With r2SCAN, we obtain for intermetallic EuNiIr (Cmcm, no. 63) a theoretical band gap of 0.00 eV.
Calculations on Ga2AlP3 (gallium aluminum phosphide) (I-4m2, no. 119) with MS2 yield a hole mass (harmonic mean over directions) of 0.284 m_e.
Calculations on CoPd2S4 (cobalt palladium sulfide) (Fd-3m, no. 227) (double counting: fixed, kelvin: 600) with PBEsol+DMFT at 600 K with a fixed double counting yield a magnetic ions' share of the states at the poorer edge of the gap by DMFT, taken as 0 if there is no gap or a wide band sets it of 0.0 %.
Calculations on TiRuF8 (P21/c) with r2SCAN+U yield a formation energy of -2.73 eV/atom.
Calculations on tetragonal double perovskite Ba2HoTaO6 with HSE06 (remark: 4f moments left out) yield a net magnetic moment of 0.00 μB/atom.
Calculations on CsBrF6 (R-3, no. 148) with r2SCAN yield a Fröhlich coupling α of the electrons of 12.98, a Fröhlich coupling α of the holes of 15.56, a mean energy of the longitudinal polar phonons of 31 meV, an electronic permittivity behind the polarons of 2.37 and a static permittivity behind the polarons of 6.4.
With PBEsol, we obtain for intermetallic NbAl2Ir (P4/mmm, no. 123) an elastic constant C13 of 142.7 GPa, an elastic constant C33 of 258.0 GPa, an elastic constant C44 of 113.2 GPa, a Drude plasma energy (mean over directions) of 5.412 eV, a Drude plasma energy (in the basal plane) of 6.079 eV and a Drude plasma energy (along c) of 3.737 eV.
With PET-OMat-S (machine-learned potential), we obtain for intermetallic ScPt2In (Fm-3m, no. 225) (remark: without LO-TO splitting) a highest zone-center phonon frequency of 204 cm-1.
With optB86b-vdW, we obtain for TeI3Br (Immm, no. 71) a volume of 38.2 Å³/atom.
With MS2, we obtain for SnGeO4 (Cmmm) a formation energy of -1.83 eV/atom.
In experiments on Li3AlF6 (C2/c), the formation enthalpy is -3384 kJ/mol (298 K, NIST-JANAF thermochemical tables). With r2SCAN, we obtain for Li3AlF6 (lithium aluminum fluoride) (C2/m, no. 12) a formation energy of -3.41 eV/atom.
With PBEsol, we obtain for WVC2 (tungsten vanadium carbide) (R3m, no. 160) a lowest optical phonon at the zone centre (negative if imaginary) of 123.1 cm⁻¹.
Calculations on LiBe2F5 (lithium beryllium fluoride) (P2_1, no. 4) with r2SCAN yield a formation energy of -3.42 eV/atom.
Calculations on CaCu2F8 (I422) with r2SCAN yield a volume of 13.2 Å³/atom.
Calculations on intermetallic SrPdIn2 (Cmcm, no. 63) with r2SCAN yield a density of 7.12 g/cm³, an energy above competing phases of -36 meV/atom, a cohesive energy of 3.37 eV/atom and a states at Fermi level of 0.40 per eV per atom.
Calculations on Na3NiCoMnO6 (Cm) with r2SCAN+U yield a density of 4.75 g/cm³.